Calculated properties

Crystal, Space group, Case, experiment, Functional, Remark, Result
trigonal Ge2HgS2Te, P-3m1, -, -, DFT-HSE06, doubtful, calculated minimum direct band gap 1.181 eV
tetragonal Ba2Zn3SnGe4, P-4m2, -, -, DFT-r2SCAN, -, distance between the nearest zinc and germanium atoms 2.59 Å; distance between the nearest tin and germanium atoms 2.76 Å; distance between the nearest barium and germanium atoms 3.44 Å
tetragonal lanthanum arsenate, I4_1/a, "arsenic–lanthanum anti-site defect pair, charge: 0", -, DFT-r2SCAN, "ends as another defect, in which an exchanged atom lies far from the site that it was given", formation energy of a pair of neighbouring anti-site defects 7.22 eV
Ca6SnO8, Fm-3m, Al on Sn's site, -, r2SCAN with HSE06 band edges, further charges may be stable, ZPL position for electron capture by a center of charge 0 3.29 eV; E_rel (e⁻ capture at q = 0) 1.33 eV; average phonon energy for electron capture in charge state 0 56 meV; lower-bound estimate of the Huang–Rhys parameter S for electron trapping in charge state 0 23.6; classical nonradiative multiphonon (NMP) barrier for electron capture in charge state 0 0.73 eV; photoluminescence peak energy for radiative recombination of a conduction-band electron with the defect in charge state 0 1.96 eV
cubic potassium telluride, Fm-3m, based on the r²SCAN-rVV10 crystal structure, -, DFT-HSE06, -, calculated smallest valence-to-conduction band separation at the same k-point 3.05 eV
orthorhombic GaAl3P3As, Amm2, "neutral Ga-on-As antisite defect, 32-atom cell, chemical potentials of the pure elements", -, DFT-r2SCAN, -, formation energy 3.01 eV
orthorhombic SrGe5, Imma, -, -, DFT-r2SCAN, -, "ε″ (interband, 3 eV) 21; ε″ (interband, 5 eV) 6.9"
monoclinic MgZrSe3, P2_1/m, -, -, r2SCAN+rVV10, -, mean atomic volume 24.0 Å³/atom
beta-lead(II) oxide, -, +0.8% uniaxial strain parallel to [001], "PbO (Pbcm): a = 5.489, b = 5.891, c = 4.775 Å (diffraction, on the paper's own axes); unstrained PbO (Pbcm): density 9.45 g/cm³ (yellow form)", HSE06+D3, -, a-axis lattice constant 6.039 Å; unit cell dimension b 5.624 Å; c-axis lattice parameter 4.740 Å; density ρ 9.210 g/cm³; average nearest-neighbour interatomic distance 2.218 Å; shortest Pb–X distance (X in the first shell) 2.218 Å
orthorhombic La2NiRhGe4, Amm2, "(001)-oriented surface, terminated by a half-occupied layer of Ge, with La beneath", -, DFT-r2SCAN, -, work function Φ 3.85 eV
Ca3Au4Si2, C2/m, -, -, DFT-r2SCAN, -, heat of formation -0.72 eV atom⁻¹
tetragonal MgMnGaO4, P4_122, -, -, r2SCAN+U, -, ⟨V_Bader⟩(Mg) 4.4 Å^3; ⟨V_Bader⟩(Mn) 7.7 Å^3; ⟨V_Bader⟩(Ga) 8.9 Å^3; ⟨V_Bader⟩(O) 12.9 Å^3
stannite Ag2CdGeSe4, I-42m, "Li incorporated on the Cd sublattice, at the chemical potential limit most favorable to the defect", -, r2SCAN+rVV10 with HSE06 band edges, -, "defect formation energy ΔHD,q (q = 0, EF = EV) 0.62 eV; defect formation energy ΔHD,q (q = -1, EF = EV) 0.68 eV"
triclinic CsRbCo2Br8, P-1, -, -, r2SCAN+U+rVV10, -, occupation n_4p per Br atom 5.5; normalized first moment of the occupied Br 4p projected density of states about the VBM -1.34 eV
La2Pd3PtSb4, P-4m2, -, -, DFT-r2SCAN, -, density ρ 9.24 g/cm³
monoclinic K2CaThO4, P2/m, -, -, DFT-r2SCAN, -, distance to the convex hull 22 meV atom⁻¹; crystal binding energy relative to isolated atoms 5.53 eV atom⁻¹; density ρ 4.97 g/cm³; heat of formation with spin-orbit effects included -2.892 eV atom⁻¹
Mg2ZnGa5, Pbam, -, -, DFT-r2SCAN, -, maximum ρλ over the transport axes 9.53 ×10⁻¹⁶ Ω m²
rhombohedral Fe3TiSn2(PO4)6, R3, -, -, r2SCAN+U shifted to the HSE06 gap, -, calculated E_onset − Eg 0.00 eV; lowest photon energy with direct absorption coefficient α_dir ≥ 10 μm⁻¹ 3.19 eV; optical absorption coefficient for vertical transitions at a wavelength of 589 nm 0.00 per μm; η_max of an ideal 0.5 μm thick solar cell (direct transitions only) 12.0 %
trigonal MnNiSb2, P-3m1, -, -, DFT-r2SCAN, -, electronic density of states N(EF) with SO coupling 0.57 per eV per atom
orthorhombic Ga5AlN6, C222, "neutral interstitial N, 24-atom simulation cell", -, DFT-r2SCAN, -, cell spin magnetic moment 1 μB; maximum spin magnetic moment on a single atom 0.397 μB
rhombohedral Zr4C2Bi, R-3m, -, -, DFT-r2SCAN, -, "ε″ (interband, 0.5 eV) 57; ε″ (interband, 0.75 eV) 49; ε″ (interband, 1 eV) 42; ε″ (interband, 1.25 eV) 34; ε″ (interband, 1.5 eV) 20; ε″ (interband, 2 eV) 14"
tetragonal Ti4NiRu, P4/mmm, -, -, DFT-r2SCAN, -, heat of formation -0.41 eV atom⁻¹
monoclinic Ag5Al3, C2/m, -, -, DFT-r2SCAN, -, heat of formation -0.03 eV atom⁻¹
Ti3Sn7O20, Cmmm, "Sb on Sn's site, site 4l at 0 0.5 0.1", -, r2SCAN with HSE06 band edges, -, (+/0) level relative to the valence band maximum 3.10 eV; (+/0) level's depth below the conduction band minimum 0.61 eV